Simulation summary

## TaYSr2O6 (R-3)
HSE results
calculated smallest direct band-gap energy Eg,dir: 5.53 eV
expt.: TaYSr2O6 (P21/c): optical gap 4.7 eV (at room temperature, from the onset of optical absorption)

## Pd2SBr2 (I4_1/amd)
HSE results
calculated smallest direct band-gap energy Eg,dir: 2.31 eV

## GaMg3Sb3 (P2/m)
r²SCAN results
calculated smallest direct band-gap energy Eg,dir: 0.36 eV

## ReVO6 (R3)
HSE results
calculated smallest direct band-gap energy Eg,dir: 3.51 eV

## TiCs2S4 (Cmcm)
HSE results
calculated smallest direct band-gap energy Eg,dir: 1.77 eV

## NaK2BP2 (Ibam)
HSE results
calculated smallest direct band-gap energy Eg,dir: 1.51 eV

## CuBe2BS4 (Pna21)
HSE results
calculated smallest direct band-gap energy Eg,dir: 3.28 eV
calculated density: 3.19 g/cc
decomposition energy (negative if stable): 36 meV atom⁻¹

## Li2C2 (Immm)
r²SCAN results
calculated smallest direct band-gap energy Eg,dir: 3.97 eV